## melt-quenched amorphous Zn0.8Mg0.11Ga0.09Ox
r2SCAN+rVV10 results
remark: a learned potential made the glass; this method failed its lab check; its conductivities tend to be low
Allen-Feldman thermal conductivity at 600 K: 0.862 W/mK

## trigonal CF2GdY (P3m1, No. 156)
DFT (r2SCAN) results
E_above_hull: 1 meV atom⁻¹
cohesive energy per atom: 6.15 eV per atom
mass density: 6.52 g cm⁻³

## tetragonal CsEu2RbSb2 (P4mm, No. 99)
r2SCAN+rVV10 results
computed smallest direct gap: 0.22 eV
computed electronic band gap Eg with SOC included: 0.00 eV

## triclinic BiO7Y3 (P-1, No. 2), mobile electrons
HSE06 + SOC results
thermoelectric power at 900 K and a carrier density of 1e+18 cm⁻³: -610 μV/K
thermoelectric power at 900 K and a carrier density of 1e+19 cm⁻³: -412 μV/K
thermoelectric power at 900 K and a carrier density of 1e+20 cm⁻³: -222 μV/K
thermoelectric power at 900 K and a carrier density of 1e+21 cm⁻³: -68 μV/K

## monoclinic Co5RbS8 (C2/m, No. 12)
DFT (r2SCAN) results
me* at 23° from [101]: 1.1 m₀
me*[010]: 1.8 m₀
me* at 17° from [10−1]: 22 m₀

## orthorhombic Ba2KO5U (Immm, No. 71)
r2SCAN+U results
remark: One compound that might be among its lowest competing phases, Ba17U11O42 (from the Materials Project, space group P-1, with 70 atoms in its primitive cell), went uncalculated, so the energy above the hull may be too low
E_above_hull: 12 meV atom⁻¹

## monoclinic C12H18Br4 (Cc, No. 9)
DFT (r2SCAN) results
band gap Eg neglecting spin-orbit coupling (r2SCAN): 4.44 eV

## SrAuZnGe2 (I-4m2)
DFT (r2SCAN) results
mean interband ε″ (800–2500 nm): 16

## cubic Ba4NpO12Ta3 (Im-3m, No. 229)
hybrid DFT (HSE06) results
computed band-gap energy: 0.00 eV

## trigonal Ba3GeO9Sn2 (P-3m1, No. 164), at the lattice parameters of Ba3PbSn2O9
SevenNet-0 (machine-learned potential) results
remark: without LO-TO splitting
highest Γ-point phonon frequency: 595 1/cm

## Ca3As2 (R-3c)
DFT (r2SCAN) results
modulus of elasticity in shear: 18 GPa
Young's modulus E: 48 GPa

## KLiMgTe2 (P21/c)
DFT (r2SCAN) results
mass density: 3.42 g cm⁻³
decomposition energy ΔEd (compound minus competing phases): -35 meV atom⁻¹
cohesive energy per atom: 2.97 eV per atom

## LaPdAuIn (R3m)
DFT (r2SCAN) results
average La Bader charge: 1.60 e
average Pd Bader charge: -0.84 e
average Au Bader charge: -1.08 e
average In Bader charge: 0.31 e

## rhombohedral Au4LaMgY2 (R-3m, No. 166)
DFT (r2SCAN) results
ρλ along the worst axis: 19.3 ×10⁻¹⁶ Ω m²

## trigonal CaNbO6Ta (P-31c, No. 163)
DFT (r2SCAN) results
ΔE(VB1–VB2): 0.00 eV

## cubic AsGa4Sb3 (P-43m, No. 215), hole-type charge carriers
r2SCAN + SOC results
remark: The undoped crystal's own electrons and holes change the coefficient by 10 μV/K or more up to 10¹⁹ per cm³ at 300 K, up to 10¹⁹ at 600 K and up to 10²⁰ at 900 K, and the second set's often at heavier doping and lower temperature too. Those values, of which some even have their sign reversed, hang on the overlap, and on giving electrons and holes the same relaxation time. r2SCAN can close a real gap. HSE06 gives these bands a gap of 0.27 eV
thermoelectric power at 300 K and a carrier density of 1e+18 cm⁻³: 8 μV/K
thermoelectric power at 300 K and a carrier density of 1e+19 cm⁻³: 89 μV/K
thermoelectric power at 300 K and a carrier density of 1e+20 cm⁻³: 70 μV/K
thermoelectric power at 300 K and a carrier density of 1e+21 cm⁻³: 26 μV/K

## hexagonal Au4YZn6 (P-6m2, No. 187)
DFT (r2SCAN) results
plasma energy: 5.64 eV
square root of the mean-square Fermi velocity: 7.62 ×10⁵ m/s
ρ0 × λ: 12.5 ×10⁻¹⁶ Ω m²
smallest principal plasma frequency: 4.79 eV
largest principal plasma frequency: 7.04 eV
resistivity × MFP along the best axis: 8.59 ×10⁻¹⁶ Ω m²

## tetragonal CuFeNi6 (P4/mmm, No. 123)
DFT (r2SCAN) results
modulus of elasticity in shear: 95.7 GPa
Young's modulus E: 249 GPa
Poisson's ratio: 0.30
mass density: 9.10 g cm⁻³
bulk modulus of elasticity: 209 GPa
universal elastic anisotropy index: 1.1

## tetragonal AlCu2InTe4 (I-4, No. 82), F incorporated on the Te sublattice, in the growth environment that most promotes this defect
r2SCAN+rVV10 with HSE06 band edges results
remark: further charges may be stable
formation energy (EF = Eg/2): 2.25 eV

## orthorhombic Cu2GeS2Se2Zn (Fmm2, No. 42)
r2SCAN + SOC results
remark: The undoped crystal's own electrons and holes change the coefficient by 10 μV/K or more up to 10¹⁸ per cm³ at 600 K and up to 10¹⁹ at 900 K, and the second set's often at heavier doping and lower temperature too. Those values, of which some even have their sign reversed, hang on the gap, and on giving electrons and holes the same relaxation time. r2SCAN usually makes a gap too narrow. HSE06 gives these bands a gap of 1.13 eV
Sa (undoped, 600 K): -75 μV/K
Sa (undoped, 900 K): -47 μV/K
intrinsic Sbb(300 K): -677 μV/K
intrinsic Sbb(600 K): -355 μV/K
intrinsic Sbb(900 K): -246 μV/K

## ZnAl2Se4 (Fd-3m), at 300 K
DFT (r2SCAN) results
force from third-order IFCs as % of that from second-order IFCs at classical thermal displacements: 17
four-phonon share of heat-carrying phonon scattering in per cent: 5
percentage contribution of tunneling to thermal conductivity: 5

## orthorhombic Bi2CdGeS6 (Pmn2_1, No. 31)
r2SCAN+rVV10 results
heat of formation: -0.47 eV per atom

## ilmenite-type calcium metastannate, Se incorporated on the O sublattice, 1-in-24 replacement
GW (G0W0@HSE06) results
computed maximum gap around the Fermi energy: 4.802 eV
computed energy gap between occupied and unoccupied states: 4.802 eV
experiment: undoped CaSnO3 (R-3): band gap 4.4 eV (powder, optical absorption)

## orthorhombic BiInSn2Te5 (Cmc2_1, No. 36)
r2SCAN+rVV10 results
in-plane me*: 0.24 m₀
density-of-states mass of conduction electrons: 1.4 m₀
effective density of states in the conduction band at 300 K: 4e+19 cm⁻³
energy separation to the next conduction band: 0.01 eV
mh: 1.0 m₀
in-plane mh*: 0.78 m₀

## RuO3 (P6322), (10-12) surface, ending in 2 O over Ru, 2 O and Ru
DFT (r2SCAN) results
workfunction: 6.62 eV

## tetragonal CaMgP4Si2 (I-4, No. 82)
r2SCAN shifted to the HSE06 gap results
computed E_onset − Eg: 0.58 eV
direct-transition absorption onset at α = 10 × 10⁴ cm⁻¹: 2.92 eV
direct absorption coefficient at 589 nm: 0.29 per μm
theoretical maximum power conversion efficiency of a 0.5 μm thick solar cell from direct absorption: 13.2 %

## hexagonal Pt2SnTb (P6_3/mmc, No. 194)
DFT (r2SCAN) results
principal EFG component Vzz at the Sn site: 18.2 ×10²¹ V/m²
asymmetry parameter η of the Sn EFG tensor: 0.00

## monoclinic ClI3Tc (C2/m, No. 12)
r2SCAN+rVV10 results
magnitude of ms(Tc) with SOC: 1.87 μB

## tetragonal BeCd4Te5 (I-4, No. 82), mobile electrons
r2SCAN + SOC results
largest ratio of power factor to scattering time at 900 K with a thermopower of at least 100 μV/K in magnitude: 6.6 ×10¹⁰ W/(m K² s)

## Co2Sc3B2N3 (I4/mmm)
DFT (r2SCAN) results
heat of formation: -1.36 eV per atom

## tetragonal Au2Pd3Ti3 (P4/mmm, No. 123)
DFT (r2SCAN) results
average Ti Bader charge: 1.54 e
average Pd Bader charge: -0.93 e
average Au Bader charge: -0.91 e

## orthorhombic LaGdO3 (lanthanum gadolinium oxide) (Pnma, No. 62)
DFT (r2SCAN) results
magnetic moment per atom: 0.00 Bohr magnetons per atom